Simulation summary

formula & symmetry & system & theory & remark & result & measured \\
\hline
YCuSnSe$_{3}$ & P2$_{1}$/m, no. 11 & - & r2SCAN & - & formation energy per atom -1.1 eV per atom & - \\
α-arsenic telluride & C2/m, no. 12 & -1% equibiaxial strain in (001) & HSE06+D3 & - & frequency of the lowest Γ-point optical mode (negative values denote imaginary frequencies) 37.78 cm-1 & - \\
CaBi$_{2}$Se$_{4}$ & R$\bar{3}$m, no. 166 & - & r²SCAN+rVV10 and r²SCAN & - & vibrational frequency with the highest IR intensity 129 cm-1; highest infrared intensity among the vibrational modes 834 km/mol; total infrared intensity 2609 km/mol; highest polar LO phonon frequency 256 cm-1 & - \\
Zr$_{4}$C$_{2}$TeSe (11$\bar{2}$0) surface & P$\bar{6}$m2, no. 187 & film 3.5 angstroms in thickness & PBEsol & - & DOS near E$_{F}$ (about ±0.2 eV) 0.683 states/eV per atom & - \\
CrVSbTe$_{3}$ & Pmn2$_{1}$, no. 31 & - & r²SCAN+rVV10 & - & volume per atom 26 Å³/atom & - \\
Sr2SiS4 & P21/m & - & SevenNet-l3i5 (machine-learned potential) & - & volume per atom 25 Å³/atom & - \\
double perovskite Ba$_{2}$LuOsO$_{6}$ & - & - & r2SCAN & - & magnitude of the spin contribution to the osmium magnetic moment in the presence of SOC 1.28 Bohr magnetons & - \\
Y$_{3}$SiS$_{2}$ & Immm, no. 71 & - & r2SCAN & - & ε″ (interband, 0.5 eV) 9.1; ε″ (interband, 0.75 eV) 3.6; ε″ (interband, 1 eV) 3.5; ε″ (interband, 1.25 eV) 3.9; ε″ (interband, 1.5 eV) 3.9; ε″ (interband, 2 eV) 7.3 & - \\
LaYbSe$_{3}$ & Cmcm, no. 63 & - & r²SCAN+rVV10 & - & mean La Bader volume 21.7 Å^3; mean Yb Bader volume 15.1 Å^3; mean Se Bader volume 32.3 Å^3 & - \\
Mg$_{3}$Ta$_{2}$O$_{8}$ & Cmce, no. 64 & - & r2SCAN & - & energy above hull (E$_{hull}$) 77 meV atom⁻¹; cohesive energy 6.40 eV per atom; ρ$_{calc}$ 6.00 g/cm³; energy of formation including the spin-orbit interaction -3.029 eV per atom & - \\
SC16 gallium arsenide & Pa$\bar{3}$, no. 205 & free carriers (electrons) & r²SCAN with spin–orbit coupling & The undoped crystal's own electrons and holes change the coefficient by 10 μV/K or more up to 10¹⁸ per cm³ at 300 K, up to 10¹⁹ at 600 K and up to 10¹⁹ at 900 K, and the second set's often at heavier doping and lower temperature too. Those values hang on the gap, and on giving electrons and holes the same relaxation time. r2SCAN can close a real gap & absolute Seebeck coefficient S(T = 300 K) at doping level N = 1e+18 cm⁻³ -87 uV/K; absolute Seebeck coefficient S(T = 300 K) at doping level N = 1e+19 cm⁻³ -53 uV/K; absolute Seebeck coefficient S(T = 300 K) at doping level N = 1e+20 cm⁻³ -74 uV/K & - \\
Cs$_{3}$CeU$_{2}$S$_{6}$ & C2/m, no. 12 & - & r²SCAN+rVV10 & - & calculated band gap E$_{g}$ 0.1 eV & - \\
CaPb₂S₆U & P2₁/c, monoclinic & - & r²SCAN+rVV10 & - & energy above hull (E$_{hull}$) 69 meV atom⁻¹; cohesive energy 4.54 eV per atom; ρ$_{calc}$ 5.83 g/cm³; energy of formation including the spin-orbit interaction -1.219 eV per atom & - \\
Li8Cu3ZnGe4 & P-43m & (110) surface & r²SCAN+rVV10 & - & specific surface energy 1.1 J m-2 & - \\
In$_{2}$Ga$_{9}$Sn & P4/mmm, no. 123 & - & r2SCAN & - & ρ$_{calc}$ 6.66 g/cm³ & - \\
Fe$_{3}$Al$_{2}$Si & P$\bar{3}$m1, no. 164 & - & PET-OMat-S (machine-learned potential) & - & frequency of the lowest Γ-point optical mode (negative values denote imaginary frequencies) 189.3 cm-1 & - \\
Sr$_{2}$CaSn$_{8}$ & C2/m, no. 12 & - & r2SCAN & - & intraband plasma frequency 3.12 eV; root-mean-square Fermi velocity 6.05 ×10⁵ m/s; ρ$_{0λ}$ product 32.4 ×10⁻¹⁶ Ω m²; minimum plasma energy ħω_p 2.73 eV; maximum plasma frequency 3.68 eV; ρ × λ (best axis) 23.4 ×10⁻¹⁶ Ω m² & - \\
SrRhTeO$_{6}$ (10$\bar{1}$0) surface & P312, no. 149 & outermost layer SrO$_{2}$, subsurface Rh and, on the other side, outermost layer Te, subsurface 2 O & r2SCAN & - & mean E$_{surf}$ 1.25 J m-2; half the trace of the mean surface stress tensor (tensile positive) 0.0 N/m & - \\
Sm2Zn(SO4)2(TeO3)2 & P-1 & at 300 K & r2SCAN & - & upper cut-off frequency enclosing 50% of the integrated spectral thermal conductivity κ(ω) for 100 nm grains 46 cm-1 & - \\
ZnAl2O4 & Cmcm & - & v2-sregTM & - & electron effective mass m* 0.34 mₑ & - \\
MgRhPuO6 & P-31c & - & r²SCAN+U & - & mean Mg Bader volume 4.8 Å^3; mean Rh Bader volume 11.1 Å^3; mean Pu Bader volume 13.1 Å^3; mean O Bader volume 12.6 Å^3 & - \\
Pr(NO$_{3}$)(OH)$_{2}$ & P2$_{1}$, no. 4 & - & r²SCAN+rVV10 & - & minimum H–O interatomic distance 0.97 Å; minimum N–O interatomic distance 1.22 Å; minimum Pr–O interatomic distance 2.45 Å & - \\
Ti$_{2}$MnAu & P4/mmm, no. 123 & - & r2SCAN & - & titanium electric field gradient (V$_{zz}$) 0.64 ×10²¹ V/m²; η of the EFG at Ti 0.00; magnitude of the Ti quadrupole coupling constant 3.84 MHz; maximum titanium nuclear quadrupole resonance (NQR) frequency 0.823 MHz; manganese electric field gradient (V$_{zz}$) 0.55 ×10²¹ V/m²; η of the EFG at Mn 0.00 & - \\
Ba3W2O9 & R-3c & N on O's site, site 36f at -0.0 0.16 0.09 & r²SCAN with HSE06 band edges & further charges may be stable & 0–0 transition energy for electron capture starting from charge state 0 3.43 eV; Franck–Condon shift for electron capture at charge 0 1.17 eV; mean phonon energy E$_{ph}$ for capture of an electron by the 0 charge state 60 meV; lower bound on the Huang–Rhys factor S for electron capture in charge state 0 19.4; classical ΔE$_{b}$ for nonradiative electron capture at charge 0 1.08 eV; free-to-bound emission peak (radiative electron capture, initial q = 0) 2.25 eV & - \\
InAsS4 & I-4 & interstitial H, in the growth that favours it most & r²SCAN+rVV10 with HSE06 band edges & further charges may be stable & formation energy at the VBM for charge state +1 -0.51 eV; formation energy at the VBM for charge state 0 1.23 eV; formation energy at the VBM for charge state -1 2.85 eV & - \\
ScMgIn & P6$_{3}$/mmc, no. 194 & - & r2SCAN & - & tensile strain at maximum stress 28 %; ideal strength under tension parallel to c 11.5 GPa & - \\
CaAgP & P6$_{3}$/mmc, no. 194 & - & r2SCAN & - & bulk modulus 68 GPa & - \\
silicon diselenide & P2$_{1}$/c, no. 14 & [010] axis strained uniaxially by -1% & HSE06 & - & volume per atom 27 Å³/atom & unstrained SiSe2 (Ibam): volume = 28.25 Å³/atom (diffraction) \\
ZrMnGe (210) surface & Pnma, no. 62 & - & r2SCAN & - & work function Φ 4.3 eV & - \\
Ti$_{12}$Ga$_{3}$Ge & Pmmm, no. 47 & - & r2SCAN & - & partial DOS of Ti 3d states at E$_{F}$ per eV and Ti atom 1.01; partial DOS of Ga 4s states at E$_{F}$ per eV and Ga atom 0.019; partial DOS of Ga 4p states at E$_{F}$ per eV and Ga atom 0.24; partial DOS of Ge 4s states at E$_{F}$ per eV and Ge atom 0.013; partial DOS of Ge 4p states at E$_{F}$ per eV and Ge atom 0.16 & - \\
Ca$_{2}$Mg$_{5}$Ag$_{4}$ & Fmmm, no. 69 & - & r2SCAN & - & intraband plasma frequency 4.97 eV; root-mean-square Fermi velocity 6.79 ×10⁵ m/s; ρ$_{0λ}$ product 14.7 ×10⁻¹⁶ Ω m²; minimum plasma energy ħω_p 4.53 eV; maximum plasma frequency 5.75 eV; ρ × λ (best axis) 11.4 ×10⁻¹⁶ Ω m² & - \\
Ta$_{2}$W$_{3}$Ti$_{4}$ & P$\bar{3}$m1, no. 164 & - & BEEF-vdW & doubtful & DOS near E$_{F}$ (about ±0.2 eV) 1.731 states/eV per atom & - \\